Simulation summary

We ran RPBE on gamma-silicon nitride and found that its longitudinal sound speed cl is 12.5 km s⁻¹, its speed of sound (shear) is 7.87 km s⁻¹ and its Debye temperature is 1247 K. Measurements on it find a longitudinal speed of sound of 12.55 km/s (cubic spinel (gamma), ceramic, Brillouin scattering) and a transverse speed of sound of 7.84 km/s (cubic spinel (gamma), ceramic, Brillouin scattering). Measurements on Si3N4 (phase not stated) find a Debye temperature of 1248 K.